| formula | symmetry | functional | longitudinal speed of sound [km/s] | transverse speed of sound [km/s] | Debye temperature [K] | experimental value |
|---|---|---|---|---|---|---|
| PtHg | P4/mmm | optB86b-vdW | 3.36 | 1.40 | 180 | PtHg (tetragonally distorted cubic, P4/mmm): Debye temperature 206 K (from recoil-free fraction, two-phase PtHg + Hg2Pt sample, 199Hg Mössbauer spectroscopy) |
| filled skutterudite LaOs4Sb12 | - | r2SCAN+D4 | 4.53 | 2.56 | 292 | Debye temperature 270 K (single crystal, calorimetric, relaxation calorimetry) |
| rock salt ZrC | Fm-3m | OFR2 | 8.35 | 5.11 | 714 | longitudinal speed of sound 8.24 km/s (298 K), Debye temperature 617 K (NaCl type, 298 K, diffraction, X-ray Debye-Waller factors) |